| crystal | symmetry | case | measured | method | remark | calculated bandgap [eV] |
|---|---|---|---|---|---|---|
| KBeCrTe3 | Cmcm | - | - | r2SCAN+rVV10 | - | 0.00 |
| LaFeO3 | Imma | +1.6% biaxial strain in the (001) plane, other dimensions held | - | HSE | doubtful | 1.93 |
| LiAg3ZrSe4 | P-43m | - | - | GGA-PBEsol | - | 1.23 |
| BiSbAs | C2/m | - | - | HSE | - | 0.00 |
| Sn2Se3 (tin sesquiselenide) | Pnma | (001) surface, thickness t = 7.1 Å | - | GGA-PBEsol | - | 0.56 |
| LaCoN3 | P-1 | - | - | r²SCAN | - | 0.56 |
| (S6)(As4O6) | R-3m | - | - | HSE06+D3 | - | 3.16 |
| ZrTaSn2Se8 | P2/m | sheet, 2 layers | - | HSE12 | - | 0.00 |
| C16H28Cu4I4N4O2S2 | P-1 | - | - | HSE | - | 4.15 |
| Na2Ga2SeTe3 | Fmm2 | - | - | HSE | - | 1.14 |
| La6IrSn2(10-10) surface | P-62m | thickness t = 22.0 Å | - | HISS | - | 0.00 |
| Ba2PdScO6 | Fm-3m | - | - | HSE | - | 0.00 |
| α-silver aluminate | - | -0.75% strain applied along the [11-20] axis | unstrained AgAlO2 (3-layer polytype, R-3m): band gap = 3.2 eV (powder, diffuse reflectance) | r²SCAN | - | 1.86 |
| MnTiV4O12 | C2 | - | - | HSE | - | 2.17 |
| Na2MnP2O7 (sodium manganese pyrophosphate) | P1 | - | - | HSE | - | 4.80 |
| FeIr4 | I4/m | - | - | HISS | not the ground state | 0.00 |